compound & symmetry & case & method & remark & calculated band gap [eV] & lab value \\
\hline
PtIrGe2 & Pmc21 & - & LDA & - & 0.0 & - \\
PbZrS3 & Pnma & - & HSE06+D3 & - & 1.7 & - \\
Nb5Ir4Rh & P4/mmm & (101) surface, 11.2 Å film & HSE06 & - & 0.0 & - \\
Gd$_2$PbF$_8$ & C2/m & - & HSE06 & - & 7.3 & - \\
HfTiCu2 & Pmmn & - & r2SCAN & - & 0.0 & - \\
InCuAgHf & F-43m & - & HSE06 & - & 0.0 & - \\
Cs$_{2}$TaOBr$_{5}$ & I4mm, no. 107 & on the lattice of Cs2TaOCl5 & GW (G0W0 from HSE06) & - & 4.5 & - \\
PdAg$_3$Br$_2$Cl$_6$ & C2/m & - & HSE06 & - & 0.0 & - \\
Rh$_3$B & Imm2 & - & r2SCAN & - & 0.0 & - \\
Mn2Rh9Pd & P4/mmm & - & r2SCAN & - & 0.0 & - \\
ZrSe2 & P21/m & - & HSE06 & - & 1.3 & ZrSe2 (1T, P-3m1): band gap 1.1 eV \\
Li6CaCeO6 & P-31c & - & HSE06 & - & 4.5 & - \\
Ga$_2$CaSb$_2$O$_7$ & R32 & - & HSE06 & - & 4.3 & - \\
Ca$_2$LaMg$_2$Si$_2$O$_{12}$As & I4$_1$/acd & - & r2SCAN & - & 3.9 & - \\
scheelite holmium orthovanadate & - & - & HSE06 & 4f levels left out & 4.5 & HoVO4 (I41/amd): band gap 3.79 eV (optical absorption) \\
TiPu$_2$K$_2$S$_6$ & C2/m & - & HSE06 & - & 1.0 & - \\
Cs3TaSe4 & Pnma & - & HSE06 & - & 3.3 & - \\
Bi$_2$CdS$_4$ & R-3m & - & DD-RSH-CAM & - & 1.7 & - \\
Ga$_2$Hg$_3$Cu$_2$S$_2$Cl$_6$ & P-1 & - & HSEsol & - & 3.2 & - \\
alamosite (lead metasilicate) & - & - & RPBE & - & 3.3 & - \\
MoCo2NiSi5 & Cm & - & HSE06 & doubtful & 0.3 & - \\
Mg3Pd4Si & I4/mmm & - & r2SCAN & - & 0.0 & - \\
Pd2SbO6 & P42/mnm & - & HSE06 & - & 0.0 & - \\
VPa$_4$O$_{10}$ & R-3m & - & HSE06 & - & 0.0 & - \\